Calculated properties

defect chalcopyrite CdAl2S4 [I-4, tetragonal] by r2SCAN meta-GGA => slope of Eg versus pressure 109 meV/GPa, calculated change in band gap per unit volumetric strain -4.79 eV, calculated slope of the minimum direct gap vs. ln(V/V0) -4.35 eV, hydrostatic bulk modulus 43.9 GPa [experiment: bulk modulus = 44.6 GPa (defect chalcopyrite, second-order Birch-Murnaghan fit, high-pressure X-ray diffraction)]
triclinic Co2P2O7 [P-1, triclinic] by r²SCAN+U => slope of Eg versus pressure -5.2 meV/GPa, calculated change in band gap per unit volumetric strain 0.72 eV, calculated slope of the minimum direct gap vs. ln(V/V0) 0.51 eV, logarithmic derivative of the magnetic moment with respect to volume 0.05, hydrostatic bulk modulus 138 GPa
Ba4SnTe5 [I4/mmm] by r²SCAN+rVV10 => slope of Eg versus pressure -27.3 meV/GPa, calculated change in band gap per unit volumetric strain 0.93 eV, calculated slope of the minimum direct gap vs. ln(V/V0) 0.93 eV, hydrostatic bulk modulus 33.9 GPa
VOF2 [P1] by r²SCAN+U => slope of Eg versus pressure -42.0 meV/GPa, calculated change in band gap per unit volumetric strain 1.02 eV, calculated slope of the minimum direct gap vs. ln(V/V0) 0.95 eV, logarithmic derivative of the magnetic moment with respect to volume 0.03, hydrostatic bulk modulus 24.3 GPa
V2Fe3Ge2 [R3m] by r2SCAN meta-GGA => slope of Eg versus pressure -1.1 meV/GPa, calculated change in band gap per unit volumetric strain 0.26 eV, calculated slope of the minimum direct gap vs. ln(V/V0) -0.23 eV, hydrostatic bulk modulus 227 GPa
triclinic Sn2MoF8 [P-1, triclinic] by r²SCAN+U+rVV10 => slope of Eg versus pressure -98.0 meV/GPa, calculated change in band gap per unit volumetric strain 2.08 eV, calculated slope of the minimum direct gap vs. ln(V/V0) 2.08 eV, logarithmic derivative of the magnetic moment with respect to volume 0.02, hydrostatic bulk modulus 21.2 GPa
tetragonal SmBi2O4Cl [P4/mmm, tetragonal] by r2SCAN meta-GGA (remark: 4f levels left out) => slope of Eg versus pressure -21.3 meV/GPa, calculated change in band gap per unit volumetric strain 1.44 eV, calculated slope of the minimum direct gap vs. ln(V/V0) 2.42 eV, hydrostatic bulk modulus 67.9 GPa
monoclinic CHF2KO4S2 [P2_1/c, monoclinic] by r²SCAN+rVV10 => slope of Eg versus pressure 11.3 meV/GPa, calculated change in band gap per unit volumetric strain -0.24 eV, calculated slope of the minimum direct gap vs. ln(V/V0) -0.14 eV, hydrostatic bulk modulus 21.7 GPa
cubic Ca2HgPb [Fm-3m, cubic] by r2SCAN meta-GGA => slope of Eg versus pressure 1.5 meV/GPa, calculated change in band gap per unit volumetric strain -0.06 eV, calculated slope of the minimum direct gap vs. ln(V/V0) -0.06 eV, hydrostatic bulk modulus 38.7 GPa
rhombohedral CaBi2FeO6 [R3, rhombohedral] by r²SCAN+U => slope of Eg versus pressure 2.2 meV/GPa, calculated change in band gap per unit volumetric strain -0.23 eV, calculated slope of the minimum direct gap vs. ln(V/V0) -0.05 eV, logarithmic derivative of the magnetic moment with respect to volume 0.03, hydrostatic bulk modulus 107 GPa
MnAl2Te4 [I-4] by r²SCAN+rVV10 => slope of Eg versus pressure -52.1 meV/GPa, calculated change in band gap per unit volumetric strain 1.72 eV, calculated slope of the minimum direct gap vs. ln(V/V0) 2.93 eV, logarithmic derivative of the magnetic moment with respect to volume 0.06, hydrostatic bulk modulus 33.0 GPa
monoclinic CsCuCl3 [C2/m, monoclinic] by r²SCAN+rVV10 => slope of Eg versus pressure -42.5 meV/GPa, calculated change in band gap per unit volumetric strain 0.86 eV, calculated slope of the minimum direct gap vs. ln(V/V0) 0.73 eV, logarithmic derivative of the magnetic moment with respect to volume 0.03, hydrostatic bulk modulus 20.3 GPa [experiment: CsCuCl3 (distorted hexagonal perovskite, P6522): bulk modulus = 17 GPa (300 K, synchrotron powder XRD in diamond anvil cell)]
rhombohedral MgNiMn3O8 [R-3m, rhombohedral] by r²SCAN+U => slope of Eg versus pressure -21.4 meV/GPa, calculated change in band gap per unit volumetric strain 2.35 eV, calculated slope of the minimum direct gap vs. ln(V/V0) -0.05 eV, logarithmic derivative of the magnetic moment with respect to volume 0.33, hydrostatic bulk modulus 110 GPa
monoclinic Fe3B7O14 [Cc, monoclinic] by r²SCAN+U => slope of Eg versus pressure -8.9 meV/GPa, calculated change in band gap per unit volumetric strain 1.25 eV, calculated slope of the minimum direct gap vs. ln(V/V0) 1.71 eV, logarithmic derivative of the magnetic moment with respect to volume 0.04, hydrostatic bulk modulus 141 GPa
rock-salt AgCl [Fm-3m, cubic] by r2SCAN meta-GGA => slope of Eg versus pressure -0.5 meV/GPa, calculated change in band gap per unit volumetric strain 0.03 eV, calculated slope of the minimum direct gap vs. ln(V/V0) -3.45 eV, hydrostatic bulk modulus 50.5 GPa [experiment: bulk modulus = 44.1 GPa]
orthorhombic CuMg14CoO16 [Pmmm, orthorhombic] by r²SCAN+U => slope of Eg versus pressure -6.7 meV/GPa, calculated change in band gap per unit volumetric strain 1.13 eV, logarithmic derivative of the magnetic moment with respect to volume 0.06, hydrostatic bulk modulus 169 GPa
monoclinic SrCuIrO6 [C2, monoclinic] by r2SCAN meta-GGA => slope of Eg versus pressure -9.7 meV/GPa, calculated change in band gap per unit volumetric strain 0.81 eV, calculated slope of the minimum direct gap vs. ln(V/V0) 0.55 eV, logarithmic derivative of the magnetic moment with respect to volume 0.13, hydrostatic bulk modulus 83.3 GPa
monoclinic Au2(Se2O5)(SeO3)2 [C2/c, monoclinic] by r2SCAN meta-GGA => slope of Eg versus pressure 52.8 meV/GPa, calculated change in band gap per unit volumetric strain -1.20 eV, hydrostatic bulk modulus 22.6 GPa
cubic Ca2AuAs [Fm-3m, cubic] by r2SCAN meta-GGA => slope of Eg versus pressure -22.1 meV/GPa, calculated change in band gap per unit volumetric strain 1.23 eV, calculated slope of the minimum direct gap vs. ln(V/V0) -0.89 eV, hydrostatic bulk modulus 55.6 GPa
cubic CuInCr4Se8 [F-43m, cubic] by r2SCAN meta-GGA => slope of Eg versus pressure -14.4 meV/GPa, calculated change in band gap per unit volumetric strain 1.09 eV, calculated slope of the minimum direct gap vs. ln(V/V0) 1.10 eV, logarithmic derivative of the magnetic moment with respect to volume 0.51, hydrostatic bulk modulus 75.5 GPa
rhombohedral RbZn2(BO3)Br2 [R32, rhombohedral] by r2SCAN meta-GGA => slope of Eg versus pressure 72.2 meV/GPa, calculated change in band gap per unit volumetric strain -2.17 eV, calculated slope of the minimum direct gap vs. ln(V/V0) -2.33 eV, hydrostatic bulk modulus 30.1 GPa
tetragonal CrTiV2O10 [P-4m2, tetragonal] by r²SCAN+rVV10 => slope of Eg versus pressure -14.1 meV/GPa, calculated change in band gap per unit volumetric strain 0.64 eV, calculated slope of the minimum direct gap vs. ln(V/V0) 0.64 eV, hydrostatic bulk modulus 45.5 GPa
MnSn2O6 [P42/mnm] by r²SCAN+U => slope of Eg versus pressure 39.9 meV/GPa, calculated change in band gap per unit volumetric strain -8.51 eV, calculated slope of the minimum direct gap vs. ln(V/V0) -8.53 eV, logarithmic derivative of the magnetic moment with respect to volume 0.57, hydrostatic bulk modulus 213 GPa
orthorhombic Rb2AuAs [Cmcm, orthorhombic] by r²SCAN+rVV10 => slope of Eg versus pressure -46.1 meV/GPa, calculated change in band gap per unit volumetric strain 0.99 eV, calculated slope of the minimum direct gap vs. ln(V/V0) 0.99 eV, hydrostatic bulk modulus 21.6 GPa